First-principles data

According to hybrid DFT (HSE06), Bi₂O₃ (space group Pbcn) has a theoretical energy band gap of 2.97 eV. Experimentally, Bi2O3 (cubic) has a band gap of 2.9 eV (300 K, approximate).
According to DFT (r2SCAN), TiMnCo2Ir2Al2 (space group P-4m2) has a DOS at the Fermi level (SOC included) of 0.17 per eV per atom and an E_coh (SOC) of 5.40 eV atom⁻¹.
At the rigid-ion Morse (force field) level, davemaoite (CaSiO₃) (space group Pm-3m) (-1.5% (001) biaxial strain) shows a strain energy per atom of 3.386 meV per atom and an average in-plane stress (σxx + σyy)/2 (tensile > 0) of -3.827 GPa.
At the PET-OMat-S (machine-learned potential) level, Co₇Pt (space group Fm-3m) shows an incompressibility of 173 GPa.
According to the study of doping limits (r2SCAN, against HSE06's band edges), ZnCN₂ (space group I-42d) has an n-type doping limit below the conduction band minimum of 0.80 eV and an EF − EV at the p-type doping limit of 1.35 eV.
At the DFT (r2SCAN) level, Hf₄Co₂In₄Sn (space group P2/m) shows a density of states at the Fermi level of 0.37 per eV per atom.
At the DFT (r2SCAN) level, Ba₂CuAu (space group Pmc2₁) shows an energy below which phonons contribute half of the electrical resistivity at 77 K of 7.0 meV.
At the DFT (r2SCAN) level, La₂Ni₁₆Al (space group R3m) shows a modulus of rigidity (G) of 71.9 GPa, a Young's modulus E of 187 GPa, a Poisson's ratio ν of 0.30, a crystal density of 8.46 g/cm^3, a hydrostatic bulk modulus of 154 GPa and a universal anisotropy index (5G_V/GR + KV/KR − 6) of 0.11.
According to DFT (LDA), a neutral Ge-site vacancy in Ag₃GeS₄ (space group I-42m) (32 atoms per supercell) has a N(E) within ~0.4 eV of EF of 0.566 states/eV per atom.
According to DFT (r2SCAN), Ba₆Ti₅OS₁₅ (space group C222₁) has a C44 of 36.3 GPa, a C55 of 22.0 GPa and a C66 of 20.3 GPa.
At the DFT (r2SCAN) level, TcNi7 (space group Fm-3m) shows a theoretical energy band gap of 0.00 eV.
According to r2SCAN with spin–orbit coupling, p-type carriers in CaBi₂O₄ (space group Imma) has a thermopower at 900 K for a doping level of 1e+18 cm⁻³ of 742 μV K⁻¹, a thermopower at 900 K for a doping level of 1e+19 cm⁻³ of 547 μV K⁻¹, a thermopower at 900 K for a doping level of 1e+20 cm⁻³ of 349 μV K⁻¹ and a thermopower at 900 K for a doping level of 1e+21 cm⁻³ of 154 μV K⁻¹.
According to r2SCAN+U, V₂F₇ (space group C2/c) has an average volume per atom of 14.3 Å³/atom.
According to r2SCAN+rVV10 with HSE06 band edges, a film of orthorhombic AlInN₂(010) [wurtzite (10-10)] on γ-Li₃PO₄(101) has a valence band offset (AlInN₂ relative to Li₃PO₄) of 2.31 eV and a conduction band offset (AlInN₂ relative to Li₃PO₄) of -3.14 eV.
According to r2SCAN+rVV10 shifted to the HSE06 gap, Na4EuSi2Se6 (space group C2) has a long-wavelength refractive index of 2.12, an ε_inf of 4.48, a n at 589 nm of 2.21, a long-wavelength birefringence of 0.128, a Δn at 589 nm of 0.161 and a direct absorption onset at α = 1 μm⁻¹ of 2.68 eV.
According to HSE06 with spin–orbit coupling, BaAgAs (space group P6₃/mmc) has an intrinsic σ/τ along the a axis at 300 K of 3.1e-06 ×10¹⁸ per Ω m s, an intrinsic σ/τ along the a axis at 600 K of 0.0078 ×10¹⁸ per Ω m s, an intrinsic σ/τ along the a axis at 900 K of 0.16 ×10¹⁸ per Ω m s, a σc/τ (undoped, 300 K) of 5.7e-07 ×10¹⁸ per Ω m s, a σc/τ (undoped, 600 K) of 0.0016 ×10¹⁸ per Ω m s and a σc/τ (undoped, 900 K) of 0.031 ×10¹⁸ per Ω m s.
At the r2SCAN with HSE06 band edges level, a Ca-on-Mg antisite in CaMg₃SiN₄ (space group I4₁/a) (16f (0.01, 0.38, 0.32), growth conditions giving the lowest defect formation energy) shows a formation energy (charge -1, Fermi level at VBM) of 4.53 eV and a formation energy (charge -2, Fermi level at VBM) of 8.61 eV.
At the PET-OMAD-S+D3(BJ) (machine-learned potential) level, C7H5As (space group Pc) shows an arithmetic mean of the Voigt and Reuss shear moduli of 3.85 GPa, an aggregate Young's modulus Y (VRH) of 10.10 GPa and a ν (Hill average) of 0.312.
According to DFT (r2SCAN), HfCo (space group Immm) has an average volume per atom of 15.7 Å³/atom. Experiment gives HfCo (Pm-3m) a volume of 15.84 Å³/atom (diffraction).
According to r2SCAN+rVV10, a (10-1) slab of Y₂Rh₃AuHg₂ (space group Pm) has a surface energy per unit area of 1.48 J m⁻².
At the r2SCAN+U shifted to the HSE06 gap level, Fr₂NaVF₆ (space group C2/m) shows a long-wavelength refractive index of 1.54, an ε_inf of 2.39, a n at 589 nm of 1.55, a long-wavelength birefringence of 0.004, a Δn at 589 nm of 0.004 and a constringence of 80.
At the r2SCAN shifted to the HSE06 gap level, Na₃Er(PO₄)₂ (space group C2/m) shows a long-wavelength refractive index of 1.60, an ε_inf of 2.56, a n at 589 nm of 1.61, a long-wavelength birefringence of 0.018, a Δn at 589 nm of 0.019 and a constringence of 72.
At the DFT (r2SCAN) level, La5Cu2Au3Al15 (space group I4mm) shows a real dielectric function ε1(633 nm) of -3.5 and an imaginary part of the dielectric constant at a wavelength of 633 nm of 26.
According to DFT (r2SCAN), scheelite-type RbIO₄ (T/K = 300) has a cubic force at classical thermal amplitudes (% of harmonic) of 18, a percent 4-phonon contribution to τ⁻¹ of heat-carrying phonons of 17 and a coherence contribution to lattice thermal conductivity in percent of 22.
At the DFT (r2SCAN) level, MgAl2GeP4 (space group I-4) shows a crystal density of 2.69 g/cm^3, an energy relative to competing phases of 31 meV per atom and a cohesive energy (E_coh) of 3.84 eV atom⁻¹.
According to r2SCAN with spin–orbit coupling, ZnWO₄ (space group P2₁/c) (remark: The undoped crystal's own electrons and holes change the coefficient by 10 μV/K or more up to 10¹⁸ per cm³ at 900 K, and the second set's often at heavier doping and lower temperature too. Those values hang on the gap, and on giving electrons and holes the same relaxation time. r2SCAN usually makes a gap too narrow. HSE06 gives these bands a gap of 2.03 eV) has a thermoelectric power of the undoped crystal at 600 K of -257 μV K⁻¹ and a thermoelectric power of the undoped crystal at 900 K of -216 μV K⁻¹.
According to DFT (r2SCAN), Sc₅Sn₂Bi₂ (space group Cmce) has a saturation magnetization of 0.057 T and a spin polarization at the Fermi level of 69 %.
At the DFT (r2SCAN) level, AuGa2 (space group Fm-3m) shows a temperature coefficient of resistivity at 300 K of 0.35 % per K, a specific electrical resistance at 77 K of 2.1 μΩ·cm, a ρ_wire (8 nm, 300 K, best of three axes) of 21 μΩ·cm, a current-weighted electron mean free path at 300 K of 11 nm, a transport relaxation time τtr (Drude model, 300 K) of 7.9 fs and an electronic heat conductivity λe at 300 K by the Wiedemann–Franz–Lorenz law of 71 W/(m K).
According to MGGAC, D022 Pd₃In has a N(E) within ~0.4 eV of EF of 0.459 states/eV per atom.
At the r2SCAN+U level, (VO)₂P₂O₇ (space group Pbcn) shows an average spin moment per V atom including induced moments of 1 μ_B.
According to DFT (r2SCAN), Ba₂Cu(OH)₆ (space group P2₁/c) has a vibrational Helmholtz free energy at 50 K of 154 meV per atom, a vibrational Helmholtz free energy at 100 K of 152 meV per atom, a vibrational Helmholtz free energy at 200 K of 143 meV per atom, a vibrational Helmholtz free energy at 298 K of 127 meV per atom, a vibrational Helmholtz free energy at 600 K of 50 meV per atom and a vibrational Helmholtz free energy at 1000 K of -99 meV per atom.
According to SevenNet-0 (machine-learned potential), HfMoGe (space group Pnma) has a lowest ω_opt(Γ) (< 0 if imaginary) of 59.38 cm⁻¹.